Calculated properties

## triclinic Ca₄TiN₄ (space group P1̄)
DFT (PBEsol) results
remark: without LO-TO splitting
maximum zone-center phonon frequency (no LO-TO splitting): 707 cm^-1

## rhombohedral InGa₃N₄ (space group R3m)
HSE06 hybrid DFT results
calculated smallest direct gap: 1.724 eV
experiment: In0.25Ga0.75N (alloy, wurtzite, P63mc): band gap = 2.71 eV (film, spectroscopic ellipsometry)

## ZnMnIrO6 (space group P-31c)
r2SCAN+U results
one-dimensional r.m.s. amplitude of vibration of zinc atoms at 0 K: 0.043 Å
one-dimensional r.m.s. amplitude of vibration of manganese atoms at 0 K: 0.035 Å
one-dimensional r.m.s. amplitude of vibration of iridium atoms at 0 K: 0.026 Å
one-dimensional r.m.s. amplitude of vibration of oxygen atoms at 0 K: 0.052 Å

## Fm-3m Rh(100) on Fm-3m BaO(100)
r2SCAN+rVV10 results
minimum atom–atom distance between film and substrate: 2.22 Å
interfacial dipole shift: 3.53 eV

## tetragonal Sr₂CoN₂ (space group I4/mmm)
HSE06 hybrid DFT results
calculated direct band gap: 2.35 eV

## tetragonal CaSc₂Au₂ (space group P4/mbm)
r2SCAN meta-GGA results
real part of the dielectric function at 633 nm: -7.9
imaginary part of the dielectric constant at a wavelength of 633 nm: 12

## tetragonal MgNiIr₄Ga₂ (space group P4/mmm)
r2SCAN meta-GGA results
electronic density of states N(EF) with SO coupling: 0.35 per eV per atom

## RbCuAu2S2 (space group C2/m)
r2SCAN+rVV10 results
V/N: 25.2 Å³ per atom